DFT results

Crystal, Space group, Case, Functional, Remark, Result, observed
RbAg3Te2, "C2/m, #12", "(111) face, Ag-terminated, with Te beneath", r²SCAN+rVV10, -, surface energy 0.37 J/m2, -
h-BN, "P63/mmc, #194", Ca-on-B substitution, r²SCAN+rVV10 with HSE06 band edges, -, zero phonon line (electron capture at charge 0) 3.02 eV; relaxation energy (electron capture at charge 0) 0.55 eV; emission peak if radiative (electron capture at charge 0) 2.47 eV; emission width at 300 K (electron capture at charge 0) 0.60 eV, -
C7H9ClN4O4S, "P-1, #2", -, r²SCAN+rVV10 shifted to the HSE06 gap, -, calculated onset above band gap 0.11 eV; onset of direct absorption at 10 per μm 2.94 eV; direct absorption at 589 nm 0.00 per μm; efficiency of an ideal solar cell 0.5 μm thick by direct absorption 6.2 %, -
Sc2Tc3Ru, "P63/mmc, #194", (10-12) face, r²SCAN, -, work function 3.78 eV, -
monoclinic Fe2(SO4)3, -, -, r²SCAN+U, -, volume 12.3 Å³/atom, volume 12.11 Å³/atom (diffraction)
Rh2IrIn4, R-3m, -, r²SCAN, -, calculated band gap 0.00 eV, -
Cd3HgS2Se2, R3m, -, HSE, -, calculated band gap 1.14 eV, -
FeSi-type OsSi, P213, electrons, HSE06 + SOC, -, Seebeck coefficient at 300 K (doping 1e+18 per cm³) -679 μV/K; Seebeck coefficient at 300 K (doping 1e+19 per cm³) -481 μV/K; Seebeck coefficient at 300 K (doping 1e+20 per cm³) -289 μV/K; Seebeck coefficient at 300 K (doping 1e+21 per cm³) -122 μV/K, -
filled skutterudite LaCo4P12, -, -, r²SCAN, -, volume 14.0 Å³/atom, -
Rb2As3, "Fmmm, #69", -, r²SCAN+rVV10, -, "rms displacement at 298 K (Rb, a) 0.171 Å; rms displacement at 298 K (Rb, b) 0.150 Å; rms displacement at 298 K (Rb, c) 0.171 Å; rms displacement at 298 K (As, a) 0.139 Å; rms displacement at 298 K (As, b) 0.217 Å; rms displacement at 298 K (As, c) 0.146 Å", -
NaCl(110) with a SiGe(110) overlayer, -, -, r²SCAN+rVV10, -, work of separation 0.683 J/m²; shortest distance across 2.46 Å; interface dipole 1.97 eV, -
C10H15NO2, P-1, -, HSE, -, calculated band gap 3.55 eV, -
MoSeS, P-6m2, electrons, r²SCAN + SOC, "The undoped crystal's own electrons and holes change the coefficient by 10 μV/K or more up to 10¹⁸ per cm³ at 600 K and up to 10¹⁹ at 900 K, and the second set's often at heavier doping and lower temperature too. Those values hang on the gap, and on giving electrons and holes the same relaxation time. r2SCAN usually makes a gap too narrow. HSE06 gives these bands a gap of 0.97 eV", Seebeck coefficient at 900 K (doping 1e+18 per cm³) -138 μV/K; Seebeck coefficient at 900 K (doping 1e+19 per cm³) -370 μV/K; Seebeck coefficient at 900 K (doping 1e+20 per cm³) -243 μV/K; Seebeck coefficient at 900 K (doping 1e+21 per cm³) -88 μV/K, -
InCrMo2O8, "P-3m1, #164", -, HSE, -, calculated band gap 3.47 eV, -
SrAs2O6, "P-31m, #162", "Sr interstitial, under the most favorable growth conditions for the defect", r²SCAN with HSE06 band edges, further charges may be stable, formation energy with Fermi level in mid gap 3.81 eV, -
Sr2PdPuO6, "R-3, #148", -, r²SCAN+U, -, calculated least direct gap 1.08 eV; calculated band gap with spin-orbit coupling 0.93 eV, -
CoAu5, "P4/mmm, #123", -, SevenNet-l3i5 (machine-learned potential), -, formation energy 0.12 eV/atom, -
MgY2Zn2Cd2, "P-1, #2", "P-1 configuration, 43% heteroatomic pairs", HSE03, -, calculated band gap 0.00 eV, -
amorphous Al57Hf43 oxynitride with 5% N, -, -, r²SCAN+rVV10, a learned potential made the glass, harmonic heat capacity (500 K) 0.483 J/(g K); harmonic heat capacity (600 K) 0.504 J/(g K), -
Rh2AlSi, "Cmcm, #63", -, r²SCAN, "metallic, and in good metals electrons carry most of the heat", bulk over shear modulus 2.77; longitudinal sound speed 6.18 km/s; transverse sound speed 3.05 km/s; mean sound speed 3.43 km/s; Debye temperature 429 K; minimum lattice thermal conductivity 1.2 W/(m K), -
Sr2Ge3Se8, "C2/m, #12", -, MACE-MPA-0 (machine-learned potential), doubtful: it relaxed to a cell whose proportions differ from the given one's by over 8%; without LO-TO splitting, highest zone-center phonon 195 cm-1, -
Si(100) on top of InPO4(011), -, -, r²SCAN+rVV10 with HSE06 band edges, -, valence offset (film less substrate) 2.89 eV; conduction offset (film less substrate) -0.520 eV, -
Pb5ZnSe3Te3, "P3m1, #156", -, r²SCAN, -, calculated band gap 0.70 eV, -
gamma-Nb4N3, I4/mmm, -, r²SCAN, -, bulk modulus 301 GPa, -